First-principles data

Mn2Fe [I4/mmm] by r2SCAN (remark: elastically unstable) -> density 6.71 g/cm³
4H-SiC [P63mc], Mg on Si's site next to Sc on Si's site by HSE06 -> binding energy (positive if they attract) (Fermi level at the valence band's top) 0.03 eV, binding energy (positive if they attract) (Fermi level at mid-gap) -0.68 eV, binding energy (positive if they attract) (Fermi level at the conduction band's bottom) -0.91 eV, binding energy (positive if they attract) (between neutral defects) 0.21 eV
RuIrB2 [P-6m2] by r2SCAN -> colour CIELAB (L*) 72, colour CIELAB (a*) -1, colour CIELAB (b*) 6, colour CIELAB (C*) 6
WNbS2Se2 [P3m1] by mBEEF -> density of states within about 0.2 eV of the Fermi level 0.467 states/eV per atom
NaBaSF [P4/nmm] by r2SCAN -> volume 23 Å³ per atom
Cu2ZnAlSe4 [I-42m] by r2SCAN -> field gradient Vzz (Cu) 0.77 ×10²¹ V/m², field gradient's asymmetry (Cu) 0.00, quadrupole coupling size (Cu) 4.12 MHz, highest NQR line (Cu) 2.06 MHz, field gradient Vzz (Zn) 0.49 ×10²¹ V/m², field gradient's asymmetry (Zn) 0.00
Ir2Si [Pnma] by r2SCAN -> interband ε2 (0.5 eV) 55, interband ε2 (0.75 eV) 45, interband ε2 (1 eV) 26, interband ε2 (1.25 eV) 29, interband ε2 (1.5 eV) 30, interband ε2 (2 eV) 25
TaN [P63/mmc] by PBEsol -> volume 11 Å³ per atom; vs lab value: volume = 9.89 Å³/atom (diffraction)
MgTiF6 [Fm-3m] by HSE06 (remark: doubtful: it includes the strain energy of another functional's geometry) -> formation energy -3.7 eV per atom
amorphous (Al2O3)0.682(SiO2)0.182(Y2O3)0.091(Sc2O3)0.045 by a learned potential -> density 3.201 g/cm³, number density 83.338 atoms/nm³, mean coordination of the cations 4.693
SrGa2Sn4 [Cmmm] by r2SCAN (remark: elastically unstable) -> elastic constant (C44) -1.2 GPa, elastic constant (C55) 29.7 GPa, elastic constant (C66) -0.3 GPa
Ti3V3Pd2 [R32] by r2SCAN -> plasma frequency 1.62 eV, rms Fermi velocity 1.28 ×10⁵ m/s, resistivity times mean free path 26.1 ×10⁻¹⁶ Ω m², lowest plasma frequency 1.46 eV, highest plasma frequency 1.89 eV, resistivity times mean free path along best axis 20.9 ×10⁻¹⁶ Ω m²
LaNi12 [I4/mmm] by r2SCAN -> states at the Fermi level 1.13 per eV per atom
Rb2KTeH [P4/mmm] by mTASK -> hole mass (harmonic mean over directions) 1.166 m_e
V6Pb2O [P-3m1] by PBEsol -> volume 14 Å³ per atom
C13H16AgBrN2 [P-1] by r²SCAN+rVV10 -> formation energy -0.1 eV per atom